compound; space group; case; method; remark; total magnetic moment per atom [μ_B/atom]; experimental value
Y2MgO4; Pnma; -; r2SCAN; -; 0.00; -
Fe2CuAl; F-43m; -; r2SCAN; -; 1.25; saturation moment per atom = 0.825 μB (polycrystal, 5 K, SQUID magnetometry at 5 T)
VCo3Al2; P4/mmm; -; r2SCAN; -; 0.00; -
Ca4LaV3O13; P2_1/m; -; r2SCAN+U; -; 0.00; -
LiSn2As2; P-3m1; -; rev-vdW-DF2; -; 0.00; -
cubic SrFeO3; -; -1.5% biaxial strain parallel to (110); r2SCAN+rVV10; -; 0.76; unstrained SrFeO3 (Pm-3m): saturation moment per atom = 0.7 μB (in a saturating field, 4 K, pulsed-field magnetization along [111])
Mg2Sc2Co; I4/mmm; at 4 GPa; PBEsol; doubtful: the k-mesh, or the interpolation on it, may be too coarse; 0.11; -
Li3YbSb2; P-3m1; -; r2SCAN; -; 0.00; -
Mg3TiPt4; P4/mmm; -; r2SCAN; -; 0.09; -
scheelite-type CsRuO4; I41/a; -; r2SCAN; -; 0.00; -
Na2AgNpS4; P2/m; -; r2SCAN; -; 0.00; -
CuSnP; C2/m; -; r2SCAN+rVV10; -; 0.00; -
CoFe5; Amm2; uniaxially strained by +2.4% along [100]; r2SCAN; -; 2.42; -
KEu2F8; C2/m; -; r2SCAN; -; 1.00; -
VPt2Al4; R-3m; -; r2SCAN; -; 0.36; -
CoTi4Te8; C2/m; -; r2SCAN+rVV10; -; 0.13; -
L21 MnCo2Ge; -; -1.5% biaxial strain parallel to (001); PBEsol; -; 1.25; unstrained MnCo2Ge (Heusler, Fm-3m): saturation moment per atom = 1.23 μB
Sc4AuC2As; P-6m2; -; r2SCAN; -; 0.04; -
SrV3O7; Pmmn; -; r2SCAN+U; -; 0.00; -
Y4Ga3Ge; Pmm2; -; r2SCAN; the magnetic order is undecided; 0.16; -
CsCl-type LuPd; -; -; r2SCAN+D4; -; 0.00; -
InGeBi; Pnma; -; r2SCAN+rVV10; -; 0.00; -
GdMg2Cu9; P6_3/mmc; -; r2SCAN; -; 0.00; saturation moment per atom = 0.5833 μB (single crystal, in a saturating field, magnetisation isotherm)
MnW2Se2S4; Pc; -; r2SCAN+rVV10; -; 0.00; -